Computed values

formula & symmetry & case & method & mean atomic volume [Å3/atom] & lab value \\
\hline
WVAlO$_6$ & No. 60 & - & r²SCAN+U & 10.0 & - \\
Zn$_5$Ba$_6$ & No. 71 & - & r2SCAN meta-GGA & 37.1 & - \\
ordered W$_{0.625}$Mo$_{0.375}$ & No. 6 & - & GGA-PBEsol & 15.8 & - \\
Sn$_2$ZnBeAs$_4$ & No. 82 & - & r2SCAN meta-GGA & 23.7 & - \\
Sc$_{1.5}$Lu$_{0.5}$Si$_2$O$_7$ & No. 12 & random alloy & r2SCAN meta-GGA & 11.8 & - \\
GaAg$_2$BSe$_3$S & No. 1 & - & PET-OMAD-S (machine-learned potential) & 20.5 & - \\
FrGaSe$_2$O$_8$ & No. 12 & - & r2SCAN meta-GGA & 16.7 & - \\
Mo$_9$Ta$_2$ & No. 12 & - & GGA-PBEsol & 15.7 & - \\
WNi$_4$ & No. 87 & - & r²SCAN+rVV10 & 11.3 & volume 11.67 Å³/atom (diffraction) \\
Ga$_2$YLaO$_6$ & No. 5 & - & r2SCAN meta-GGA & 13.0 & - \\
Bi3SbS2Te4 & R3m & -2.4% biaxial strain in the (0001) plane & MACE-MPA-0+D3(BJ) (machine-learned potential) & 29.9 & - \\
Pb$_2$Os$_5$Na$_3$ & No. 11 & - & r2SCAN meta-GGA & 20.9 & - \\